{"formula": "NiTi₂F₉", "sg": "P3̄m1, trigonal", "xc": "TM", "density of electronic states g(E) within roughly 0.4 eV on either side of the Fermi level [states/eV per atom]": 0.583, "near-EF spin polarization [%]": 15.35, "highest spin moment of any atom [μ_B]": 1.682}
{"formula": "Heusler Co₂FeGe", "xc": "r2SCAN", "density of electronic states g(E) within roughly 0.4 eV on either side of the Fermi level [states/eV per atom]": 0.232, "near-EF spin polarization [%]": 30.38, "highest spin moment of any atom [μ_B]": 3.143}
{"formula": "Sc2HfZrRh12", "sg": "I4/mmm", "xc": "PBEsol", "density of electronic states g(E) within roughly 0.4 eV on either side of the Fermi level [states/eV per atom]": 0.959, "ΔE_mix vs. P4/mmm ScZrRh₆ and P4/mmm ScHfRh₆ [meV per atom]": -0.220}
{"formula": "Pt₃Cr", "sg": "I4/mmm, tetragonal", "case": "magnetic configuration: parallel", "xc": "r2SCAN", "density of electronic states g(E) within roughly 0.4 eV on either side of the Fermi level [states/eV per atom]": 1.066, "near-EF spin polarization [%]": 46.59, "highest spin moment of any atom [μ_B]": 2.791, "lab value": "Pt3Cr (Pm-3m): ordered moment = 2.88 μB (for Cr, polarized neutron diffraction)"}
{"formula": "Al₆Pt₃Ni₂Co", "sg": "Pm, monoclinic", "case": "keeping the CoNi₂Cu₃Al₆ lattice", "xc": "HSE06", "density of electronic states g(E) within roughly 0.4 eV on either side of the Fermi level [states/eV per atom]": 0.234, "near-EF spin polarization [%]": -8.90, "highest spin moment of any atom [μ_B]": 1.560}
{"formula": "Al₃CuRu₂", "sg": "P2/m, monoclinic", "xc": "LDA", "density of electronic states g(E) within roughly 0.4 eV on either side of the Fermi level [states/eV per atom]": 0.317}
{"formula": "ZrNiGe", "sg": "Pnma", "case": "+2% uniaxial strain along [010]", "xc": "r2SCAN", "density of electronic states g(E) within roughly 0.4 eV on either side of the Fermi level [states/eV per atom]": 0.468, "E_strain [meV per atom]": 3.486, "applied uniaxial stress (σ > 0 for tension) [GPa]": 3.550}
{"formula": "Pt₈La₂P", "sg": "Amm2, orthorhombic", "case": "+2.4% strain applied along the [100] axis", "xc": "TPSS", "density of electronic states g(E) within roughly 0.4 eV on either side of the Fermi level [states/eV per atom]": 0.467}